| Compound | Space group | System | Method | Remark | Result | measured |
|---|---|---|---|---|---|---|
| Cl₇Cu₄K | Pmn2₁ | - | r2SCAN+U+rVV10 | - | mean Bader basin volume V_Bader of K 23.4 Å^3; mean Bader basin volume V_Bader of Cu 13.1 Å^3; mean Bader basin volume V_Bader of Cl 27.8 Å^3 | - |
| C₆Nb₂Ta₃V | C2/m | neutral Nb vacancy, pure-element reservoirs, 36-atom supercell | r2SCAN+SOC | - | energy of formation 4.00 eV | - |
| Au₃BaIn₄ | P4/mmm | - | r²SCAN | - | mean Bader basin volume V_Bader of Ba 27.2 Å^3; mean Bader basin volume V_Bader of Au 28.1 Å^3; mean Bader basin volume V_Bader of In 22.6 Å^3 | - |
| AsCuSr | P6₃/mmc | Sr vacancy, optimal growth conditions for forming the defect | r2SCAN with HSE06 band edges | - | E_f(q = 0, E_F = E_VBM) 0.86 eV; E_f(q = -1, E_F = E_VBM) 0.87 eV; E_f(q = -2, E_F = E_VBM) 0.91 eV | - |
| ordered Mg₀.₄Cd₀.₆Se₀.₂Te₀.₈ | R3m | (101̄0)-plane biaxial strain: +1.6% | GGA-PBEsol | - | lowest optical phonon frequency at Γ (imaginary shown as negative) 21.05 cm-1 | - |
| CLiN | Pnma | - | r²SCAN | - | magnetic moment 0.00 μ_B/atom | - |
| ordered Zr₅Cu₂In₀.₅Ga₀.₅ | Cmmm | 5 GPa | r²SCAN | - | average volume per atom 18.5 Å³/atom | - |
| Pb2CoWO6 | C2/m | - | r2SCAN+U with the gap of HSE06, with independent particles | - | extinction coefficient κ of the film at a wavelength of 248 nm 1.25; film refractive index at 248 nm 3.20 | - |
| ZnPSeS2 | C2/m | at 300 K | r2SCAN+rVV10 | - | frequency at 50% cumulative lattice thermal conductivity for 100 nm grains 40 cm-1; frequency at 90% cumulative lattice thermal conductivity for 100 nm grains 112 cm-1 | - |
| Hf2Zr2Se7Te | Cm | +2% uniaxial strain along [001], other dimensions held | r2SCAN+D3(BJ) | doubtful: the gap is so narrow that the bands may be crossed or inverted | calculated energy gap 0.14 eV | - |
| La2MnRh4As3 | P-4m2 | - | r²SCAN | - | n(Rh 4d) per atom summed over filled states 8.3; normalized first moment of the occupied Rh 4d projected density of states about E_F -2.95 eV; n(As 4s) per atom summed over filled states 1.5; normalized first moment of the occupied As 4s projected density of states about E_F -12.02 eV; n(As 4p) per atom summed over filled states 3.5; normalized first moment of the occupied As 4p projected density of states about E_F -4.34 eV | - |
| Ba₃S₆Sc₂ | I4/mmm | lattice fixed to that of Ba₃Lu₂S₆ | GGA-PBEsol | - | lowest optical phonon frequency at Γ (imaginary shown as negative) 36.13 cm-1 | - |
| CuLaSi₃Sr | Fmmm | - | r²SCAN | - | shear modulus G 59.2 GPa; modulus of elasticity in tension 142 GPa; Poisson coefficient 0.20; mass density 4.73 g/cc; bulk modulus (K) 78.1 GPa; A^U 0.14 | - |
| Cl₂F₂RbSc | P4/mmm | - | r²SCAN | - | static dielectric constant κ 7.0 | - |
| GeRh₂Zn | Fm3̄m | neutral Ge vacancy, pure-element reservoirs, 32-atom supercell | MACE-MPA-0 (machine-learned potential) | - | energy of formation 1.81 eV | - |
| Mn3Ir | P63/mmc | - | r²SCAN | - | shear modulus G 56 GPa | - |
| PtHg | P4/mmm | - | LAK | - | a-axis length 3.092 Å; unit-cell edge length c 3.998 Å | a = 2.971, c = 3.825 Å (diffraction) |
| KIn(CO3)2 | R-3 | - | r²SCAN | - | m_e* (∥ ab) 0.64 m₀ | - |
| AgSnSbS4 | Imma | - | r2SCAN + SOC | - | spin splitting of the valence band 0.00 meV; linear-in-k valence-band spin-splitting parameter 0.00 eV Å; conduction-band spin splitting 0.00 meV; conduction-band spin-splitting coefficient α 0.00 eV Å | - |
| AuIrSr₄ | P4/mmm | - | r²SCAN | - | main component V_zz of the EFG tensor at Sr -1.67 ×10²¹ V/m²; EFG asymmetry (Sr) 0.84; Sr quadrupolar coupling magnitude 12.3 MHz; highest Sr NQR frequency 1.94 MHz | - |
| NiP₂RuY | I4̄m2 | - | r²SCAN | - | n(Y 4d) per atom summed over filled states 2.3; normalized first moment of the occupied Y 4d projected density of states about E_F -3.50 eV; n(Ni 3d) per atom summed over filled states 8.8; normalized first moment of the occupied Ni 3d projected density of states about E_F -2.70 eV; n(Ru 4d) per atom summed over filled states 7.5; normalized first moment of the occupied Ru 4d projected density of states about E_F -3.19 eV | - |
| Sr2CaBiO6 | P21/c | - | r²SCAN | - | elastic tensor component C11 166 GPa; elastic tensor component C12 77.7 GPa; elastic tensor component C13 69.6 GPa; elastic tensor component C22 163 GPa; elastic tensor component C23 69.4 GPa; elastic tensor component C33 156 GPa | - |
| ordered Mg₀.₅Hg₀.₅SnAs₂ | I4̄ | C replacing As | HSE | - | acceptor ionization energy (-/0) 0.01 eV; (-/0) charge transition level below the CBM 0.44 eV | - |
| AlAs (100)/LaYO₃ (100) | - | - | r2SCAN+rVV10 | - | separation work 1.49 J/m^2; shortest nearest-neighbour distance across the interface 1.76 Å; interface dipole potential step ΔV 2.36 eV | - |
| B₂CTe | I4̄2d | - | MN12-L | - | hole eff. mass (directional harmonic avg.) 0.364 m₀ | - |
| AlGaAs₂ (112) [zincblende (110)]/InGaP₂ (100) [zincblende (110)], lattice match 4 | - | - | r2SCAN+rVV10 with HSE06 band edges | not checked against measurements | VBO (AlGaAs₂ relative to InGaP₂) 0.11 eV; CBO (AlGaAs₂ relative to InGaP₂) 0.08 eV | - |
| C2H6N10 | P-1 | - | r2SCAN+rVV10 | - | energy above hull (E_hull) 287 meV atom⁻¹; crystal binding energy relative to isolated atoms 4.21 eV per atom; mass density 1.70 g/cc | - |
| La₃O₆Sc | Ia3̄ | - | r²SCAN | - | shear modulus G 46 GPa; modulus of elasticity in tension 124 GPa | - |
| Sc4PAs3 | Cmmm | -1.5% uniaxial strain along [010] | PET-OMat-S (machine-learned potential) | - | strain energy per atom 2.805 meV atom⁻¹; uniaxial tensile stress (negative in compression) -3.041 GPa | - |
| Li2MgBr4 | Cmmm | +2.25% shear strain between [100] and [001] | MACE-MPA-0 (machine-learned potential) | - | strain energy per atom 0.323 meV atom⁻¹; shearing stress (τ) 0.189 GPa | - |
| AuCu₂Ni | I4̄m2 | - | r²SCAN | - | Ni 3d partial density of states at the Fermi level per eV per Ni atom 0.87; Cu 3d partial density of states at the Fermi level per eV per Cu atom 0.13; Au 5d partial density of states at the Fermi level per eV per Au atom 0.14 | - |
| CaCoGe | P4/nmm | - | r²SCAN | - | average volume per atom 19.1 Å³/atom | - |